ThLi$_2$GeSe$_4$ (P2/m); HSE; calculated electronic band gap 1.54 eV
potassium metasilicate (P2$_1$/c); AM05 (remark: it relaxed far from the starting structure); calculated electronic band gap 3.98 eV
CsRbAuI (R3m); HSE; calculated electronic band gap 3.42 eV
zinc silicate-II; HSE; calculated electronic band gap 4.74 eV; vs lab value: Zn2SiO4 (willemite, R-3): band gap = 5.4 eV
NbO2F (Imma); GAM; calculated electronic band gap 1.93 eV; vs lab value: NbO2F (alloy, Pm-3m): band gap = 3.2 eV
Zn$_3$Pb$_3$Se$_4$Te$_2$ (P3m1); M06; calculated electronic band gap 1.21 eV
ordered PbSe$_{0.8}$Te$_{0.2}$ (R$\bar{3}$m), at 2 GPa; HISS; calculated electronic band gap 0.81 eV
stannite-type copper cadmium tin selenide; HSE; calculated electronic band gap 0.71 eV; vs lab value: band gap = 0.96 eV (tetragonal)
ordered Si$_{0.5}$Sn$_{0.5}$ (P4$_1$22); rVV10; calculated electronic band gap 0.00 eV
LiNaS (P4/nmm); DD-r²SCANH; calculated electronic band gap 5.33 eV
CuRb$_2$Cl$_2$F$_4$ (I4/mmm); HSE; calculated electronic band gap 2.65 eV
cobalt (Fm$\bar{3}$m); OFR2; calculated electronic band gap 0.00 eV; vs lab value: band gap = 0 eV (A1, metallic, no gap)